| Compound | Space group | Case | Functional | Result | measured |
|---|---|---|---|---|---|
| KNaLaTaO5 | P4/nmm | - | r2SCAN meta-GGA | ρ 5.51 g cm⁻³; crystal binding energy relative to isolated atoms 6.11 eV per atom | - |
| RbLi3TiS4 | P2 | - | r2SCANh | magnetization M 0.00 μB per atom | - |
| Sc3Hf8Cu8 | I4/mmm | - | r2SCAN meta-GGA | volume per atom 17.7 Å³ per atom | - |
| RbWO2F2 | P4/mmm | - | r2SCAN+rVV10 | ρ 6.00 g cm⁻³; formation energy ΔEcp relative to the most competing phases 34 meV/atom; crystal binding energy relative to isolated atoms 5.48 eV per atom; total density of states (TDOS) at EF 0.12 per eV per atom | - |
| In3Ga2Al3N8 | P3m1 | -1.2% uniaxial strain along [11-20] | DFT (PBE) | volume per atom 12.8 Å³ per atom | - |
| Zr2Os | I4/mcm | - | DFT (PBEsol) | electron-phonon-coupling-weighted log-average phonon energy 14.8 meV; clean-limit London penetration depth 61 nm; superconducting coherence length in the clean limit 287 nm; Fermi-surface variation of the superconducting energy gap Δ 52 %; electron–phonon coupling constant times mean square phonon energy 141 meV² | - |
| BeGeF4 | P2_1/m | - | r2SCAN meta-GGA | magnetization M 0.00 μB per atom | - |
| AgBi2CuSe4 | Imma | - | r2SCAN meta-GGA | volume per atom 23.7 Å³ per atom | - |
| KSH | R3m | - | r2SCAN+rVV10 | volume per atom 22.3 Å³ per atom | - |
| NbVN2 | Pmm2 | - | DFT (PBE) | average DOS within approximately ±0.4 eV of the Fermi level 0.179 states/eV per atom | - |
| CuAu-ordered GaAlN2 | P-4m2 | - | DFT (PBEsol) | lowest optical-branch frequency at the BZ center (negative for an imaginary mode) 251.5 cm⁻¹; Tr(κL)/3 at 300 K 132.2 W/(m K); basal-plane (⊥ c) lattice thermal conductivity at T = 300 K 144.9 W/(m K); lattice contribution to the c-axis thermal conductivity at 300 K 106.8 W/(m K); κl,avg (300 K, no isotope scattering) 140.9 W/(m K) | - |
| AgZn4Te4Br | Cm | - | r2SCAN+rVV10 | volume per atom 28.4 Å³ per atom | - |
| Sc3Ir10Zn7 | C2/m | - | r2SCAN meta-GGA | ρ 14.52 g cm⁻³; crystal binding energy relative to isolated atoms 5.17 eV per atom; total density of states (TDOS) at EF 0.39 per eV per atom | - |
| LuNiIrB2 | I-4m2 | - | r2SCAN meta-GGA | ρ 12.58 g cm⁻³; crystal binding energy relative to isolated atoms 6.38 eV per atom; total density of states (TDOS) at EF 0.32 per eV per atom | - |
| wurtzite BP | P6_3mc | - | DFT (PBEsol) | elastic stiffness c13 27.69 GPa; elastic stiffness c33 465.3 GPa; elastic stiffness c44 133.9 GPa; Voigt-Reuss-Hill Poisson ratio ν_VRH 0.135; Vickers hardness predicted by an empirical model 24.77 GPa; polycrystalline longitudinal elastic wave velocity vl 11.37 km/s | BP (F-43m): Poisson's ratio 0.19, Vickers hardness 28 GPa (polycrystal, load 10 N, Vickers microhardness) |
| BaLa2PdO5 | P4/mbm | - | r2SCAN meta-GGA | optical permittivity ε_opt 5.24; frequency of the lowest Γ-point optical mode 74 cm⁻¹; highest zone-centre phonon wavenumber with the longitudinal-optical (LO) correction 662 cm⁻¹; average polar-mode frequency ⟨ω⟩ 113 cm⁻¹ | - |